We ran DFT-PBEsol on C5 N1 Nb2 Ta2 V2 (#6) and found that its minimum first-shell distance around Nb is 2.142 Å and its longest Nb bond length in the first coordination shell is 2.173 Å.

When C2 N1 V4 (#11) is calculated with DFT (r2SCAN), the mass per unit volume is 5.86 g/cm³, the cohesive energy is 6.31 eV atom⁻¹ and the density of states at the Fermi energy is 0.525 per eV per atom.

We ran DFT-PBEsol on hcp Hf and found that its elastic Debye temperature θD is 242.2 K. As measured, Hf (P63/mmc) has a Debye temperature of 252 K (low-temperature value).

We ran r²SCAN+rVV10 with independent particles and HSE06's gap, where absorption reaches 1 per μm on Ba3 Hf1 S5 (#140) and found that its photon energy at which the absorption coefficient reaches 1 μm⁻¹ is 2.31 eV.

When Al2 In1 N3 (#119) is calculated with DFT (LDA), the me* is 0.21 m_e.

We ran PBE+D3(BJ) on a sheet of W2SSe3 (C2/m) (2 layers) and found that its cleavage energy is 0.58 J/m².

We ran DFT (r2SCAN) on C1 N3 Ti4 (#123) and found that its lowest zone-center optical phonon frequency (negative if imaginary) is 206.0 cm-1.

When ZnIn2S4 (Pbam) is calculated with DFT-PBE, the computed energy band gap is 0.51 eV. As measured, ZnIn2S4 (hexagonal, P63mc) has a band gap of 2.4 eV (powder, UV-vis diffuse reflectance).